{"formula": "C1 N2 Ti1 W2", "sg": "No. 187", "xc": "DFT-PBEsol", "calculated band gap [eV]": 0.0}
{"formula": "Nd4PO4Cl", "sg": "P-3m1", "xc": "DFT-HSE06", "remark": "4f levels left out", "calculated band gap [eV]": 1.2}
{"formula": "caesium chloride", "sg": "No. 194", "xc": "GW (G0W0 from PBE)", "calculated band gap [eV]": 7.2, "experiment": "CsCl (CsCl type, Pm-3m): band gap 8.3 eV (mostly low-temperature values)"}
{"formula": "CuPt-ordered Ga0.5Al0.5As", "xc": "DFT-PBEsol", "calculated band gap [eV]": 0.8}
{"formula": "Ba7HfSn6O21", "sg": "P4/mmm", "xc": "DFT-HSE06", "calculated band gap [eV]": 2.6}
{"formula": "silver bismuth disulfide", "sg": "No. 166", "xc": "DFT-HSE06", "calculated band gap [eV]": 1.1, "experiment": "AgBiS2 (cubic distorted rocksalt, Fm-3m): optical gap 0.9 eV (bulk)"}
{"formula": "hexagonal close-packed elemental silver", "case": "hcp (A3) input geometry", "xc": "MS2", "calculated band gap [eV]": 0.0, "experiment": "Ag (phase not stated): band gap 0 eV (a metal, no gap)"}
{"formula": "Co1 Ni1 Si2", "sg": "No. 123", "xc": "WC", "calculated band gap [eV]": 0.0}
{"formula": "Mo1 O9 W2", "sg": "No. 65", "case": "[100], [010] shear strain component = +0.75%", "xc": "DFT-PBE", "calculated band gap [eV]": 0.3}
{"formula": "ordered W0.5Mo0.5S1.5Se0.5", "sg": "No. 8", "xc": "PBE+D3(BJ)", "calculated band gap [eV]": 0.8}
{"formula": "CuAlO2", "sg": "P3m1", "xc": "DFT-HSE06", "calculated band gap [eV]": 0.0}
{"formula": "C1 Cl2 Nb2 Sn1", "sg": "No. 164", "xc": "DFT-PBEsol", "calculated band gap [eV]": 0.0}
{"formula": "ordered Al0.5In0.25Ga0.25Te0.25Se0.75", "case": "two-dimensional structure", "xc": "GLLB-SC", "calculated band gap [eV]": 3.0}
{"formula": "ZrIr2", "sg": "I41/amd", "xc": "DFT-r2SCAN", "calculated band gap [eV]": 0.0, "experiment": "ZrIr2 (Fd-3m): band gap 0 eV (a metal, no gap)"}
{"formula": "Ba1 Ga2 In1 Tl1", "sg": "No. 119", "xc": "DFT-PBEsol", "calculated band gap [eV]": 0.0}
{"formula": "2H beta-gallium(II) selenide", "xc": "HSE06 with spin-orbit coupling", "calculated band gap [eV]": 1.6, "experiment": "band gap 2.0 eV"}
{"formula": "Sr2InTaO6", "sg": "P21/c", "xc": "DFT-HSE06", "calculated band gap [eV]": 2.2, "experiment": "band gap 3.84 eV (powder, diffuse reflectance)"}
{"formula": "Hf1 Li1 O4 Sc1", "sg": "No. 10", "xc": "DFT-HSE06", "calculated band gap [eV]": 5.7}
{"formula": "gallium(II) telluride", "case": "two-dimensional structure", "xc": "HSE06@PBE", "calculated band gap [eV]": 2.1}
{"formula": "zinc blende boron monophosphide", "sg": "No. 216", "case": "ε_[111] = -2%, uniaxial", "xc": "DFT-HSE06", "calculated band gap [eV]": 1.9, "experiment": "unstrained BP (zinc blende, F-43m): band gap 2.0 eV"}
{"formula": "delta-Al3Ni2", "sg": "P-3m1", "case": "at 4 GPa", "xc": "DFT-PBEsol", "calculated band gap [eV]": 0.0}
{"formula": "BaAg2S2", "sg": "R-3m", "xc": "r²SCAN+rVV10", "calculated band gap [eV]": 1.1}
{"formula": "Al3 As1 Te3", "sg": "No. 8", "xc": "HSE06+D3", "calculated band gap [eV]": 1.2}
{"formula": "B6 Lu1 Zr2", "sg": "No. 166", "xc": "DFT-PBEsol", "calculated band gap [eV]": 0.0}